First-principles data

crystal	symmetry	case	method	remark	result	experiment
MnCoTl$_2$Cl$_6$	P4/mmm, no. 123	-	r2SCAN+U+rVV10	-	largest atomic moment 4.40 μB; magnetisation 0.00 T; lead of parallel spins over the best other order -72 meV per magnetic atom	-
CaPt2Ge2	P4/nmm	-	r2SCAN+rVV10	-	density 10.32 g/cm³; energy above competing phases -43 meV/atom; cohesive energy 5.34 eV/atom; states at Fermi level 0.42 per eV per atom	-
Na$_3$HTe	P6$_3$/mmc, no. 194	-	DFT-r2SCAN	-	density 3.10 g/cm³; energy above competing phases 24 meV/atom; cohesive energy 2.34 eV/atom	-
PdTiSi$_2$	Pmn2$_1$, no. 31	(100) surface plane, 7.8 Å slab	DFT-PBE	-	density of states within about 0.2 eV of the Fermi level 0.565 states/eV per atom	-
NiHfSi	F$\bar{4}$3m, no. 216	-	SCAN	-	volume 15.7 Å³ per atom	-
CaLi$_4$P$_2$	R$\bar{3}$m, no. 166	-	DFT-HSE06	-	theoretical least direct gap 2.79 eV	-
SnPbGe2Bi4Te10	P1	-	PET-OMAD-S (machine-learned potential)	-	volume 32.6 Å³ per atom	-
Cs₃TaS₄	I-43m	-	DFT-r2SCAN	-	electronic permittivity by r2SCAN 3.42	-
Ti$_2$ScB$_6$	R$\bar{3}$m, no. 166	-	DFT-PBE	-	volume 9.0 Å³ per atom	-
rutile IrO$_2$	-	-	DFT (LDA)	-	volume 10.4 Å³ per atom	volume = 10.68 Å³/atom (diffraction)
PbYbLi$_2$	Fm$\bar{3}$m, no. 225	-	r2SCAN+rVV10	-	net magnetic moment 0.00 μB per atom	-
Co3RhO4(OH)4	Pmc21	no spin	r2SCAN+U+rVV10	-	density 5.20 g/cm³	-
antifluorite Li2S	Fm-3m	-	the Bethe-Salpeter equation (on r2SCAN's bands)	-	binding energy of the lowest singlet exciton by the Bethe-Salpeter equation 0.483 eV; height of the first bright exciton above the lowest singlet 0.000 meV; total oscillator strength of the first bright exciton 19.23 per nm³	-
AlNiRuTa	P4mm, no. 99	-	SevenNet-0 (machine-learned potential)	doubtful: it relaxed to a cell whose proportions differ from the given one's by over 8%	bulk modulus 143 GPa	-
Zr$_3$Cs$_2$Se$_6$	Cm, no. 8	-	r2SCAN+rVV10	-	ratio of the middle to the lowest plasma frequency 11.5	-
rock-salt NaCl	-	under 6 GPa pressure	PBE+D3(BJ)	-	mean electron effective mass 0.38 electron masses	-
Lu	P63/mmc	-	DFT-PBEsol	without LO-TO splitting	highest zone-center phonon frequency 127 cm⁻¹	-
CaSbO$_2$I	Cmmm, no. 65	-	DFT-r2SCAN	-	volume 20.7 Å³ per atom	-
Th$_2$Ac$_2$O$_6$Te	I4/mmm, no. 139	-	DFT-r2SCAN	-	holes' distance to the next band at their edge 1.35 eV; electrons' least distance to the next band, among the states near their edge 0.44 eV; holes' least distance to the next band, among the states near their edge 0.00 eV; distance from the electrons' edge to the other spin's 0.00 eV; distance from the holes' edge to the other spin's 0.00 eV	-
TaAlBa$_2$O$_6$	Fm$\bar{3}$m, no. 225	-	DFT-r2SCAN	-	density 7.58 g/cm³; energy above competing phases 0 meV/atom; cohesive energy 6.57 eV/atom	-
SnZnNa$_2$S$_4$	I$\bar{4}$, no. 82	-	DFT-r2SCAN	-	largest coupling of a longitudinal thickness vibration 4.9 %; largest longitudinal piezoelectric stress coefficient 0.45 C/m²; largest transverse coefficient e31,f of a clamped film 0.86 C/m²; largest harvesting figure e31,f²/ε 9.2 GPa; hydrostatic piezoelectric coefficient 0.0 pC/N; largest coupling of a shear thickness vibration 21.5 %	-
BeK$_2$O$_2$	P2$_1$/c, no. 14	-	DFT-r2SCAN	-	density 2.49 g/cm³; cohesive energy 4.24 eV/atom	-
IrAcGe	P4/nmm, no. 129	-	r2SCAN+rVV10	-	density 11.30 g/cm³; cohesive energy 5.93 eV/atom; states at Fermi level 0.146 per eV per atom	-
BPN$_2$F$_2$	Pc, no. 7	-	optB86b-vdW	-	formation energy -1.62 eV per atom	-
FrCrF4	P-62m	-	r2SCAN+U+rVV10	-	net magnetic moment 0.00 μB per atom	-
GaTlSeTe	R3m, no. 160	-	PBE+D3(BJ)	-	lowest optical phonon at the zone centre (negative if imaginary) 33.80 cm⁻¹	-
BiBaNaCl$_6$	P312, no. 149	-	DFT-HSE06	-	theoretical band gap 4.86 eV	-
Fe$_2$O$_3$	Pnma, no. 62	-	r2SCAN+U	-	density 4.79 g/cm³	Fe2O3 (haematite, R-3c): density = 5.2 g/cm³
Cu$_2$Ti$_3$P$_4$	P$\bar{3}$m1, no. 164	-	DFT-r2SCAN	-	bulk modulus 142 GPa	-
Ir$_2$CaSi$_2$	I4/mmm, no. 139	-	PBEsol with the coupling to phonons	-	Sommerfeld coefficient γ 3.92 mJ/(mol K²)	-
CdGeBr6	R3	sheet, 1 layer	PBE+D3(BJ)	-	cleavage energy 0.20 J/m²	-
SnPbI$_4$	C2/m, no. 12	-	rev-vdW-DF2	-	density 5.54 g/cm³; energy above competing phases 0 meV/atom	-